Values from experiment

C4H8N3O3S (P-1, 38 atoms per cell, 296 K, diffraction) | lab-measured | unit cell volume 359.9 Å³
CCl3 (Pnma, Z = 8, 85 K, diffraction) | lab-measured | unit cell volume 709.7 Å³
TiCr2 (P63/mmc, 12 atoms per cell, diffraction) | lab-measured | unit cell volume 168.6 Å³
Cs2SiAs2 (Ibam, Z = 4) | lab-measured | unit cell volume 701.1 Å³